Calculated properties

InGe3As3Se (F222, orthorhombic) / hybrid DFT (HSE06) / cell volume per atom: 26 Å³/atom
Ba3SrS4 (P4/mmm, tetragonal) / DFT (PBEsol) / cell volume per atom: 31 Å³/atom
C6H18Cr2N12 (R-3), at 4 GPa / rVV10 / cell volume per atom: 9 Å³/atom
GaInAl2Se2S2 (Cm, monoclinic), Cm-type order, 67% pairs of dissimilar atoms / HSE06+D3 / cell volume per atom: 26 Å³/atom
AlTiNb (Imma, orthorhombic) / PET-OMat-S (machine-learned potential) / cell volume per atom: 17 Å³/atom
Cs3Cd2VS6 (C2/c) / r2SCAN+rVV10 / cell volume per atom: 32 Å³/atom
SnPb7Te8 (Fm-3m, cubic) / r2SCAN+rVV10 / cell volume per atom: 34 Å³/atom
NaCa3SbO6 (R-3c) / DFT (r2SCAN) / cell volume per atom: 13 Å³/atom
W2HfN (P4/nmm, tetragonal) / hybrid DFT (HSE06) / cell volume per atom: 14 Å³/atom
V3Ta2C4 (C2/m, monoclinic) / DFT (r2SCAN) / cell volume per atom: 11 Å³/atom
Cu3YS3 (R-3, rhombohedral) / DFT (r2SCAN) / cell volume per atom: 17 Å³/atom
In2PtMg6 (P-62m, hexagonal) / DFT (r2SCAN) / cell volume per atom: 21 Å³/atom
ZnIrY (Cmcm, orthorhombic) / DFT (r2SCAN) / cell volume per atom: 19 Å³/atom
In2LaNaI6 (R3, rhombohedral), -1.5% uniaxial deformation along [0001] / DFT (r2SCAN) / cell volume per atom: 45 Å³/atom
As2SeS2 (R-3m, rhombohedral) / HSE06+D3 / cell volume per atom: 20 Å³/atom
Ni2SiO4 (Fd-3m, cubic), -0.5% uniaxial deformation along [111] / DFT (r2SCAN) / cell volume per atom: 9 Å³/atom [experiment: unstrained Ni2SiO4 (Fd-3m): volume = 9.30 Å³/atom (296 K, diffraction)]